DFT-HSE06 predicts that SrHCl (P4/nmm) has an atomic volume of 19.7 A^3/atom. In experiments on SrHCl (P4/nmm), the volume is 19.55 Å³/atom (diffraction).
DFT-r2SCAN gives B2 CuPd (Pm-3m, #221) (+1.5% (110) biaxial strain) a computed energy gap of 0.00 eV. Experimentally, unstrained CuPd (Pm-3m) has a band gap of 0 eV (metallic, no gap).
DFT-PBEsol gives AlCu3 (P-6m2, #187) (lattice fixed to that of NiCu3) (remark: doubtful) an electron-phonon coupling constant λ of 0.124.
DFT (LDA) gives Ga3Ru (P42/mnm, #136) an electron effective mass of 0.66 m0.
PET-OMAD-S (machine-learned potential) gives MgCu2-type BaPt2 an atomic volume of 20.6 A^3/atom.
DFT-r2SCAN gives Ba5(BO3)3Br (C2221) a net magnetization of 0.00 Bohr magnetons per atom.
DFT-PBE gives BaCr2P2 (I4/mmm) a max. atomic moment of 1.72 μB, a spontaneous magnetization of 0.00 T, a spin polarization ratio at the Fermi energy (absolute value) of 0.0 % and an E(lowest non-FM order) − E(FM) of -57 meV per magnetic atom.
r2SCAN0 gives RbB2F7 (Imm2) a computed energy gap of 11.23 eV.
DFT-r2SCAN gives EuF6Mg2 (P4/mmm, #123) a volumetric mass density of 4.27 g/cm^3, a formation energy ΔE_cp relative to the most competing phases of 37 meV/atom and a cohesive energy (E_coh) of 5.09 eV per atom.
Boltzmann equation in PBEsol predicts that La2ThO4Se (P4/mmm) (temperature: 300) has an average lattice thermal conductivity at 300 K from the Boltzmann transport equation (PBEsol) of 7.25 W/(m·K).
a fit to the RPA's screening (on r2SCAN's bands) predicts that Ba2ZnN2 (I4/mmm) has a screening wave vector of 1.25 Å⁻¹.
DFT-PBE gives perovskite barium stannate (external pressure of 10 GPa) an atomic volume of 13.7 A^3/atom. In the lab, BaSnO3 (Pm-3m) at ambient pressure shows a volume of 13.87 Å³/atom (diffraction).
revTPSS gives CsCl-type OsTi an atomic volume of 14.4 A^3/atom. When it is measured, the volume is 14.61 Å³/atom (diffraction).
HSE06 with spin-orbit coupling predicts that CdLiP2Sc (P3m1, #156) has an offset of the lowest direct bandgap above the fundamental bandgap (HSE06 hybrid functional with spin–orbit interaction) of 0.77 eV and a HSE06 band gap reduction due to spin-orbit coupling of 0.02 eV.
PBE+D3(BJ) predicts that a two-dimensional crystal of tetradymite-type Sb2SeTe2 (R-3m, #166) (2L) has a cleavage energy of 0.45 J/m2.
DFT-PBEsol gives rock-salt TiC (Fm-3m) (+3.38% shear strain between [110] and [001]) (remark: without LO-TO splitting) an ω_max(Γ) of 557 cm-1.
DFT-r2SCAN predicts that Hg2O12Sr2U3 (P-3m1, #164) has a volumetric mass density of 8.85 g/cm^3, a formation energy ΔE_cp relative to the most competing phases of 4 meV/atom and a cohesive energy (E_coh) of 5.79 eV per atom.
DFT-PBEsol predicts that Co2IrTa (P4/mmm, #123) has a formation energy of -0.42 eV per atom.
DFT-PBE gives Os2PRe2 (P63/mmc, #194) a rigidity modulus of 184 GPa and a modulus of elasticity in tension of 468 GPa.
DFT-r2SCAN predicts that La2V2C3 (C2/m) has an rms Fermi velocity of 2.28 10⁵ m/s.
DFT-r2SCAN predicts that As2CoZr2 (P63/mmc, #194) has a volumetric mass density of 7.45 g/cm^3, a formation energy ΔE_cp relative to the most competing phases of 46 meV/atom, a cohesive energy (E_coh) of 5.39 eV per atom and a total density of states (TDOS) at E_F of 0.24 per eV per atom.
DFT-r2SCAN gives weberite lead antimonate (Ima2, #46) a volumetric mass density of 8.24 g/cm^3, a formation energy ΔE_cp relative to the most competing phases of 3 meV/atom and a cohesive energy (E_coh) of 4.29 eV per atom.
DFT-r2SCAN gives Cs3O3PSe (P21/m, #11) a net magnetization of 0.00 Bohr magnetons per atom.
r2SCAN+rVV10 gives PtSSn (Pca21, #29) a formation energy of -0.68 eV per atom.
DFT-r2SCAN gives NSiV3 (Cmcm, #63) an atomic volume of 11.2 A^3/atom.
DFT-PBEsol gives B2HfMo (Amm2, #38) a resistivity of a square wire of width 8 nm at 300 K of 33.6 μΩ·cm.
DFT-PBE predicts that barium digermanide (P4332, #212) has a volumetric mass density of 5.47 g/cm^3, a formation energy ΔE_cp relative to the most competing phases of 44 meV/atom and a cohesive energy (E_coh) of 3.62 eV per atom. In the lab, BaGe2 (orthorhombic BaSi2 type, Pnma) shows a density of 5.14 g/cm³.
PET-OMAD-S (machine-learned potential) predicts that PbPtSeTe (R3m, #160) has a formation energy of -0.24 eV per atom.
r2SCAN+rVV10 predicts that AgMgVO4 (Cmcm) has an atomic volume of 11.9 A^3/atom.
DFT-PBEsol gives GeMoSi (P4/nmm, #129) (remark: doubtful) a phonon-limited basal-plane resistivity at 300 K of 20.81 μΩ·cm, a ρ_ph(300 K) along c of 15.07 μΩ·cm, an electron-phonon coupling constant λ of 0.096 and a mean free path of electrons at 300 K of 29.78 nm.
r2SCAN+rVV10 gives C2H4O2SeS (Pc, #7) an atomic volume of 11.4 A^3/atom. Measurements on C2H4O2SeS (Pc) find a volume of 11.87 Å³/atom (173 K, diffraction).
DFT-r2SCAN predicts that α-lanthanum dicarbide (+2.4% (001) biaxial strain) has a unit cell dimension a of 4.049 angstrom, a c lattice constant of 6.552 angstrom, a volumetric mass density of 5.037 g/cm^3, a nearest-neighbor distance averaged over all atoms of 1.735 angstrom, a min. C–1NN distance of 1.287 angstrom and a longest center-to-vertex distance in the C coordination polyhedron of 1.287 angstrom. Measurements on unstrained LaC2 (CaC2 type, I4/mmm) find a = 3.93, c = 6.57 Å and a density of 5290 kg/m³.